With PBEsol, we obtain for a Ga atom occupying a Si lattice site (GaSi) in CuLaSi (space group P6$_3$/mmc) (on 1 of 8 sublattice sites) a N(E) within ~0.4 eV of E$_F$ of 0.702 states/eV per atom.
Calculations on LaPt$_3$ (space group Pm$\bar{3}$m) (compare: elements) with PBEsol yield a PBEsol band gap of 0.00 eV.
As measured, GaN (P63mc) has a volume of 11.52 Å³/atom (diffraction). With PET-OMat-S (machine-learned potential), we obtain for zinc-blende GaN (space group F-43m) an atomic volume of 12 A^3/atom.
Calculations on alpha-elemental magnesium (+0.5% biaxial strain parallel to (0001)) with PBE+D3 yield a lowest zone-center optical phonon frequency (negative if imaginary) of 125.7 cm⁻¹.
With r2SCAN, we obtain for B$_4$Ge$_2$Mo$_5$Ti$_5$ (space group I4) a modulus of rigidity of 152 GPa and a Young modulus of 370 GPa.
Calculations on Na2ZrI6 (space group R-3) with r²SCAN+rVV10 yield an E$_{form}$ of -1.2 eV atom⁻¹.
With PET-OMat-S (machine-learned potential), we obtain for FePtNi (space group P3m1) a bulk modulus B of 195 GPa.
Calculations on LaS$_8$Zr$_6$ (space group R$\bar{3}$) with PBE yield an E$_{form}$ of -1.4 eV atom⁻¹.
Calculations on LiAlS$_2$ (lithium aluminum disulfide) (space group Pna2$_1$) with G₀W₀@r²SCAN yield a lowest direct E$_g$^QP (G0W0 from r2SCAN) of 6.31 eV and a G₀W₀/r²SCAN gap difference E$_g$(direct) − E$_g$(fundamental) of 0.00 eV.
Calculations on Bi$_2$K (space group Fd$\bar{3}$m) with PET-OMAD-S (machine-learned potential) (remark: without LO-TO splitting) yield a highest Γ-point phonon frequency of 100 cm⁻¹.
With r2SCAN, we obtain for AlCOY (space group P6$_3$mc) a bulk modulus B of 163 GPa.
Calculations on BiLi$_2$NbO$_6$ (space group R3) with r²SCAN+rVV10 yield a transverse sound velocity v$_t$ of the polycrystalline aggregate of 2.410 km s⁻¹ and a Debye characteristic temperature from elastic data of 354.4 K.